DFT results

Task: estimate the HSE result for InErCs2Br6 (P21/c) (remark: 4f levels left out).
Answer: theoretical minimum direct band gap 3.84 eV and theoretical fundamental gap including spin–orbit effects 3.70 eV

Task: estimate the HSE result for orthorhombic GeS (Pnma).
Answer: theoretical minimum direct band gap 1.71 eV
As measured, it has a smallest direct gap of 1.6 eV (single crystal, room-temperature absorption).

Q: What does HSE give for Cs2SnAs2O6 (P-3m1)?
A: The theoretical minimum direct band gap is 4.27 eV, the theoretical fundamental gap including spin–orbit effects is 3.70 eV and the theoretical smallest direct gap including spin–orbit coupling (SOC) is 4.27 eV.

Q: What does HSE give for CdH3SI3 (Pm)?
A: The theoretical minimum direct band gap is 3.14 eV, the theoretical fundamental gap including spin–orbit effects is 2.80 eV and the theoretical smallest direct gap including spin–orbit coupling (SOC) is 2.80 eV.

Task: estimate the HSE06+D3 result for Er2TeS2 (Immm) (remark: 4f levels left out).
Answer: theoretical minimum direct band gap 2.78 eV and theoretical fundamental gap including spin–orbit effects 2.24 eV

Q: What does HSE give for W2CoLa2Ba2O12 (R-3m)?
A: The theoretical minimum direct band gap is 3.27 eV and the theoretical fundamental gap including spin–orbit effects is 3.09 eV.

Task: estimate the HSE result for TaHgI6 (C2/m).
Answer: theoretical minimum direct band gap 1.25 eV

Q: What does HSE give for SrScO5As (C2/c)?
A: The theoretical minimum direct band gap is 4.76 eV and the theoretical fundamental gap including spin–orbit effects is 4.76 eV.

Q: What does HSE give for YAsS4 (P-1)?
A: The theoretical minimum direct band gap is 2.44 eV and the theoretical fundamental gap including spin–orbit effects is 2.38 eV.

Q: What does G₀W₀@r2SCAN give for CsIO3 (R3m) (on the r2SCAN structure)?
A: The theoretical minimum direct band gap is 5.50 eV.
In experiments on it, the band gap is 4.2 eV (powder).

Q: What does HSE give for Ba2Re6S11 (R-3c)?
A: The theoretical minimum direct band gap is 2.14 eV, the theoretical fundamental gap including spin–orbit effects is 1.94 eV and the theoretical smallest direct gap including spin–orbit coupling (SOC) is 1.97 eV.

Q: What does HSE give for C17H14O6S (P-1)?
A: The theoretical minimum direct band gap is 3.60 eV and the theoretical fundamental gap including spin–orbit effects is 3.55 eV.

Q: What does HSE give for Ba2ScSbO6 (Fm-3m)?
A: The theoretical minimum direct band gap is 5.37 eV.
In experiments on it, the band gap is 4.2 eV (powder, diffuse reflectance).

Q: What does HSE give for Pb2KP5O15 (Pc)?
A: The theoretical minimum direct band gap is 5.78 eV, the theoretical fundamental gap including spin–orbit effects is 5.30 eV and the theoretical smallest direct gap including spin–orbit coupling (SOC) is 5.30 eV.

Task: estimate the HSE result for PuSbO6H2 (P-1).
Answer: theoretical minimum direct band gap 2.66 eV

Q: What does HSE give for Eu5O10Se2Br3 (C2/m)?
A: The theoretical minimum direct band gap is 2.23 eV.

Q: What does HSE give for KTP-type KSnO5P?
A: The theoretical minimum direct band gap is 5.19 eV, the theoretical fundamental gap including spin–orbit effects is 5.19 eV and the theoretical smallest direct gap including spin–orbit coupling (SOC) is 5.19 eV.

Task: estimate the r2SCAN+rVV10 result for Hg4Li3RbBr12 (R32).
Answer: theoretical minimum direct band gap 2.30 eV and theoretical fundamental gap including spin–orbit effects 2.19 eV

Task: estimate the HSE result for MnKHTe (P3m1).
Answer: theoretical minimum direct band gap 3.45 eV

Task: estimate the r2SCAN+rVV10 result for ordered Mg0.75Hg0.25Se (P-43m).
Answer: theoretical minimum direct band gap 1.84 eV and theoretical fundamental gap including spin–orbit effects 1.72 eV

Q: What does HSE give for PoS2 (P-3m1)?
A: The theoretical minimum direct band gap is 1.13 eV.

Task: estimate the r²SCAN result for Ti3Ni4Bi2Sb2 (I-42m).
Answer: theoretical minimum direct band gap 0.94 eV and theoretical fundamental gap including spin–orbit effects 0.57 eV

Task: estimate the HSE result for Cu2AuTaTe4 (P-42m).
Answer: theoretical minimum direct band gap 2.12 eV

Q: What does HSE give for MgCaBr4 (C2/m)?
A: The theoretical minimum direct band gap is 5.30 eV, the theoretical fundamental gap including spin–orbit effects is 5.17 eV and the theoretical smallest direct gap including spin–orbit coupling (SOC) is 5.17 eV.